Computed values

Task: estimate the PET-OMAD-S (machine-learned potential) result for Ta2NbRu (P4/mmm) (-1.5% biaxial strain in the (100) plane).
Answer: volume 16.1 Å³ per atom

Task: estimate the r²SCAN+rVV10 result for scandium tantalum carbide (Sc5TaC4) (No. 12).
Answer: volume 14.8 Å³ per atom

Task: estimate the r²SCAN+rVV10 result for Cu4(SO4)Te (No. 85).
Answer: volume 13.8 Å³ per atom

Q: What does DFT-r2SCAN give for Ba2LaTc2O6N (No. 139)?
A: The volume is 14.3 Å³ per atom.

Task: estimate the DFT-r2SCAN result for intermetallic Li6Ni7 (No. 166).
Answer: volume 12.3 Å³ per atom

Q: What does r²SCAN+rVV10 give for intermetallic CuNiIn3 (No. 156)?
A: The volume is 18.0 Å³ per atom.

Q: What does DFT-PBEsol give for AgSrCO3F (No. 187)?
A: The volume is 14.8 Å³ per atom.

Task: estimate the DFT-HSE06 result for Heusler GdPd2In (+1% biaxial strain in the (001) plane).
Answer: volume 20.0 Å³ per atom
When unstrained GdPd2In (Fm-3m) is measured, the volume is 19.27 Å³/atom (diffraction).

Q: What does DFT-r2SCAN give for Ge2P2S6 (No. 14)?
A: The volume is 23.1 Å³ per atom.

Q: What does r²SCAN+U give for calcium manganese oxide (Ca3MnO4) (No. 47)?
A: The volume is 13.0 Å³ per atom.

Q: What does DFT-PBEsol give for BaCaGeS4 (No. 11)?
A: The volume is 24.6 Å³ per atom.

Q: What does DFT-r2SCAN give for intermetallic La12CuIn3 (No. 123)?
A: The volume is 31.9 Å³ per atom.

Q: What does rev-vdW-DF2 give for AgSbO2 (No. 28)?
A: The volume is 15.7 Å³ per atom.

Q: What does DFT-HSE06 give for intermetallic Pd4Sn (No. 10)?
A: The volume is 17.4 Å³ per atom.

Task: estimate the PET-OMat-S (machine-learned potential) result for intermetallic LaPtPd2Ga2 (No. 65) (-3.6% biaxial strain in the (010) plane).
Answer: volume 18.0 Å³ per atom

Q: What does DFT-r2SCAN give for RbK2GdNb2O8 (No. 164)?
A: The volume is 18.2 Å³ per atom.

Task: estimate the PET-OMAD-S (machine-learned potential) result for Sc6As2S (No. 12).
Answer: volume 19.7 Å³ per atom

Q: What does N12 give for TaNb3B3C (No. 8)?
A: The volume is 11.0 Å³ per atom.

Q: What does PET-OMat-S (machine-learned potential) give for Mn2Fe2PdPt5Ni6 (No. 42)?
A: The volume is 13.2 Å³ per atom.

Q: What does r²SCANh give for Ag15ZnTiP15N32 (I-4)?
A: The volume is 11.1 Å³ per atom.

Task: estimate the PET-OMAD-S (machine-learned potential) result for ZrSn (P4/mmm).
Answer: volume 21.5 Å³ per atom

Q: What does PET-OMAD-S (machine-learned potential) give for lanthanum tantalum oxide (LaTaO4) (No. 15)?
A: The volume is 13.9 Å³ per atom.
When LaTaO4 (Cmc21) is measured, the volume is 13.61 Å³/atom (diffraction).

Q: What does DFT-PBEsol give for intermetallic Pt4Cu5 (No. 139)?
A: The volume is 13.1 Å³ per atom.

Q: What does DFT-r2SCAN give for sodium yttrium fluoride (NaY3F10) (No. 225)?
A: The volume is 13.5 Å³ per atom.

Task: estimate the LAK result for K2CuGa3Se6 (C2/c).
Answer: volume 27.1 Å³ per atom
As measured, K2CuGa3Se6 (C2/c) has a volume of 26.18 Å³/atom (293 K, diffraction).

Q: What does DFT-PBEsol give for Ca3Sb2P (No. 189)?
A: The volume is 28.7 Å³ per atom.

Q: What does LAK give for MgHg3Se3Te (No. 156) (+3% biaxial strain in the (11-20) plane)?
A: The volume is 32.8 Å³ per atom.

Task: estimate the HSE03+SOC result for BaCuSO (No. 47) (-1.5% uniaxial strain along [001]).
Answer: volume 20.1 Å³ per atom

Q: What does PET-OMat-S (machine-learned potential) give for potassium sodium phosphide (KNa2P) (No. 71)?
A: The volume is 24.0 Å³ per atom.

Q: What does rev-vdW-DF2 give for niobium titanium aluminum carbide (Nb2TiAlC2) (No. 186)?
A: The volume is 13.2 Å³ per atom.

Q: What does rSCAN give for BaZnGa (P-6m2)?
A: The volume is 28.8 Å³ per atom.

Task: estimate the DFT-r2SCAN result for K3GdSi2O7 (No. 193).
Answer: volume 15.8 Å³ per atom
Experimentally, it has a volume of 15.82 Å³/atom (diffraction).